DFT results

r2SCAN+rVV10 gives C20H40N4P2 in P-1 a shear modulus of elasticity of 5.8 GPa, a Young modulus of 14.8 GPa, a lateral contraction ratio ν of 0.28, a calculated density of 1.20 g cm⁻³, a bulk modulus under hydrostatic loading of 10.8 GPa and a Ranganathan–Ostoja-Starzewski anisotropy index of 1.3.
r2SCAN meta-GGA gives T′-PdLa2O4 a shear modulus of elasticity of 58.8 GPa, a Young modulus of 154 GPa, a lateral contraction ratio ν of 0.31, a calculated density of 7.16 g cm⁻³, a bulk modulus under hydrostatic loading of 134 GPa and a Ranganathan–Ostoja-Starzewski anisotropy index of 0.88. In the lab, it shows a density of 7.177 g/cm³ (powder, X-ray).
r2SCAN meta-GGA predicts that tetragonal Mo-Fe-Pt compound MoFePt6 in P4/mmm, no. 123 has a shear modulus of elasticity of 100 GPa, a Young modulus of 267 GPa, a lateral contraction ratio ν of 0.33, a calculated density of 18.3 g cm⁻³, a bulk modulus under hydrostatic loading of 260 GPa and a Ranganathan–Ostoja-Starzewski anisotropy index of 0.44.
r2SCAN meta-GGA predicts that monoclinic magnesium gallium oxide MgGa4O7 in C2/c, no. 15 has a shear modulus of elasticity of 47.1 GPa, a Young modulus of 126 GPa, a lateral contraction ratio ν of 0.33, a calculated density of 4.68 g cm⁻³, a bulk modulus under hydrostatic loading of 125 GPa and a Ranganathan–Ostoja-Starzewski anisotropy index of 1.2.
r2SCAN meta-GGA predicts that PdGeSb in P21/c has a shear modulus of elasticity of 46.8 GPa, a Young modulus of 122 GPa, a lateral contraction ratio ν of 0.30, a calculated density of 8.13 g cm⁻³, a bulk modulus under hydrostatic loading of 98.4 GPa and a Ranganathan–Ostoja-Starzewski anisotropy index of 1.7.
r2SCAN meta-GGA gives rhombohedral palladium telluride PdTe in R3m, no. 160 a shear modulus of elasticity of 31.0 GPa, a Young modulus of 83.3 GPa, a lateral contraction ratio ν of 0.34, a calculated density of 8.55 g cm⁻³, a bulk modulus under hydrostatic loading of 88.5 GPa and a Ranganathan–Ostoja-Starzewski anisotropy index of 0.13. When PdTe (kotulskite, nickeline type, P63/mmc) is measured, the density is 9.18 g/cm³.
r2SCAN meta-GGA predicts that monoclinic hafnium tantalum nickel phosphide HfTaNiP in P21/m, no. 11 has a shear modulus of elasticity of 114 GPa, a Young modulus of 289 GPa, a lateral contraction ratio ν of 0.27, a calculated density of 12.3 g cm⁻³, a bulk modulus under hydrostatic loading of 209 GPa and a Ranganathan–Ostoja-Starzewski anisotropy index of 0.36.
r2SCAN meta-GGA predicts that rhombohedral Hf-Os-Al compound Hf2Os3Al in R-3m, no. 166 has a shear modulus of elasticity of 86 GPa and a Young modulus of 230 GPa.
r2SCAN meta-GGA predicts that orthorhombic platinum gold sulfide Pt31AuS32 in Immm, no. 71 has a shear modulus of elasticity of 34 GPa and a Young modulus of 95 GPa.
r2SCAN meta-GGA predicts that orthorhombic La-Ni-Ru compound LaNiRu in Imma, no. 74 has a shear modulus of elasticity of 30.8 GPa, a Young modulus of 85.5 GPa, a lateral contraction ratio ν of 0.39, a calculated density of 9.42 g cm⁻³, a bulk modulus under hydrostatic loading of 125 GPa and a Ranganathan–Ostoja-Starzewski anisotropy index of 0.42.
r2SCAN meta-GGA gives monoclinic gadolinium zirconium oxide Gd2Zr2O7 in C2/m, no. 12 a shear modulus of elasticity of 25.0 GPa, a Young modulus of 69.4 GPa, a lateral contraction ratio ν of 0.39, a calculated density of 5.48 g cm⁻³, a bulk modulus under hydrostatic loading of 87.9 GPa and a Ranganathan–Ostoja-Starzewski anisotropy index of 9.5. In experiments on Gd2Zr2O7 (Fd-3m), the shear modulus is 92 GPa (ultrasonic pulse-echo), the Young's modulus is 236 GPa (ultrasonic pulse-echo), the Poisson's ratio is 0.276 (powder) and the bulk modulus is 174 GPa (ultrasonic pulse-echo).
r2SCAN meta-GGA predicts that orthorhombic niobium arsenide Nb4As3 in Cmcm, no. 63 has a shear modulus of elasticity of 84.5 GPa, a lateral contraction ratio ν of 0.29, a calculated density of 8.08 g cm⁻³, a bulk modulus under hydrostatic loading of 170 GPa and a B/G of 2.04.
r2SCAN meta-GGA gives orthorhombic Ca-Cu-Zn compound Ca2Cu5Zn4 in Fmmm, no. 69 a shear modulus of elasticity of 31.2 GPa, a Young modulus of 82.7 GPa, a lateral contraction ratio ν of 0.32, a calculated density of 5.97 g cm⁻³, a bulk modulus under hydrostatic loading of 76.7 GPa and a Ranganathan–Ostoja-Starzewski anisotropy index of 0.49.
r2SCAN+rVV10 predicts that Ca6P3N in R-3 has a shear modulus of elasticity of 17.5 GPa, a Young modulus of 46.4 GPa, a lateral contraction ratio ν of 0.33, a calculated density of 2.23 g cm⁻³, a bulk modulus under hydrostatic loading of 40.3 GPa and a Ranganathan–Ostoja-Starzewski anisotropy index of 2.0.
r2SCAN meta-GGA predicts that Ti5Ni4P4 in I4/m has a shear modulus of elasticity of 111 GPa, a Young modulus of 279 GPa, a lateral contraction ratio ν of 0.26, a calculated density of 6.01 g cm⁻³, a bulk modulus under hydrostatic loading of 195 GPa and a Ranganathan–Ostoja-Starzewski anisotropy index of 0.11.
r2SCAN meta-GGA gives triclinic Sn3TiCa4Si4O20 in P-1, no. 2 a shear modulus of elasticity of 61.6 GPa, a Young modulus of 159 GPa, a lateral contraction ratio ν of 0.29, a calculated density of 4.29 g cm⁻³, a bulk modulus under hydrostatic loading of 119 GPa and a Ranganathan–Ostoja-Starzewski anisotropy index of 1.9.
r2SCAN meta-GGA predicts that orthorhombic hafnium tin selenide HfSnSe3 in Pnma, no. 62 has a shear modulus of elasticity of 13 GPa and a Young modulus of 33 GPa.
r2SCAN meta-GGA predicts that monoclinic Ti-Rh-In compound Ti5Rh6In in P2/m, no. 10 has a shear modulus of elasticity of 71.3 GPa, a Young modulus of 191 GPa, a lateral contraction ratio ν of 0.34, a calculated density of 8.95 g cm⁻³, a bulk modulus under hydrostatic loading of 197 GPa and a Ranganathan–Ostoja-Starzewski anisotropy index of 0.36.
r2SCAN meta-GGA predicts that trigonal Ni-Pd compound NiPd5 in P-3m1, no. 164 has a shear modulus of elasticity of 65 GPa and a Young modulus of 174 GPa.
r2SCAN meta-GGA gives hexagonal magnesium vanadium sulfide Mg2V3S5 in P-6m2, no. 187 a shear modulus of elasticity of 61 GPa and a Young modulus of 149 GPa.
r2SCAN meta-GGA gives ScPd3In2 in P-3m1 a shear modulus of elasticity of 36.8 GPa, a Young modulus of 101 GPa, a lateral contraction ratio ν of 0.37, a calculated density of 9.43 g cm⁻³, a bulk modulus under hydrostatic loading of 132 GPa and a Ranganathan–Ostoja-Starzewski anisotropy index of 2.6.
r2SCAN meta-GGA gives orthorhombic Ho-Tl-In compound HoTlIn in Cmmm, no. 65 a shear modulus of elasticity of 34 GPa and a Young modulus of 86 GPa.
r2SCAN meta-GGA gives monoclinic Sr-Pt-Ga compound Sr2Pt2Ga in C2/c, no. 15 a shear modulus of elasticity of 33.2 GPa, a Young modulus of 86.5 GPa, a lateral contraction ratio ν of 0.30, a calculated density of 8.98 g cm⁻³, a bulk modulus under hydrostatic loading of 72.5 GPa and a Ranganathan–Ostoja-Starzewski anisotropy index of 0.21.
r2SCAN+rVV10 predicts that BaSe2S in P-421m has a shear modulus of elasticity of 21.7 GPa, a Young modulus of 54.4 GPa, a lateral contraction ratio ν of 0.25, a calculated density of 4.96 g cm⁻³, a bulk modulus under hydrostatic loading of 36.7 GPa and a Ranganathan–Ostoja-Starzewski anisotropy index of 0.80.
r2SCAN meta-GGA gives PbLa2O2 in I4/mmm a shear modulus of elasticity of 30.4 GPa and a Young modulus of 77 GPa.
r2SCAN+U predicts that SrCo(PO4)2 in P-1 has a shear modulus of elasticity of 22.7 GPa, a Young modulus of 56.9 GPa, a lateral contraction ratio ν of 0.26, a calculated density of 3.52 g cm⁻³, a bulk modulus under hydrostatic loading of 32.4 GPa and a Ranganathan–Ostoja-Starzewski anisotropy index of 2.7.
r2SCAN meta-GGA predicts that α-WB has a shear modulus of elasticity of 221 GPa and a Young modulus of 551 GPa. Experiment gives WB (β, orthorhombic Bf CrB-type, Cmcm) a Young's modulus of 608 GPa.
r2SCAN+U predicts that monoclinic Na3NiCO7P in P21/m, no. 11 has a shear modulus of elasticity of 25.7 GPa, a Young modulus of 69.2 GPa, a lateral contraction ratio ν of 0.35, a calculated density of 3.18 g cm⁻³, a bulk modulus under hydrostatic loading of 72.5 GPa and a Ranganathan–Ostoja-Starzewski anisotropy index of 4.9.
r2SCAN meta-GGA gives tetragonal V-Ni-Al compound VNi6Al in P4/mmm, no. 123 a shear modulus of elasticity of 116 GPa and a Young modulus of 297 GPa.
r2SCAN meta-GGA gives tetragonal Mg-Zn compound Mg5Zn in P4/mmm, no. 123 a shear modulus of elasticity of 15.0 GPa, a Young modulus of 40.3 GPa, a lateral contraction ratio ν of 0.34, a calculated density of 2.48 g cm⁻³, a bulk modulus under hydrostatic loading of 43.1 GPa and a Ranganathan–Ostoja-Starzewski anisotropy index of 7.2.
r2SCAN meta-GGA predicts that Cs8K4La4H3F21 in P-1 has a shear modulus of elasticity of 10 GPa and a Young modulus of 26 GPa.
r2SCAN meta-GGA predicts that orthorhombic hafnium zinc nitride Hf3ZnN in Cmcm, no. 63 has a shear modulus of elasticity of 104 GPa and a Young modulus of 256 GPa.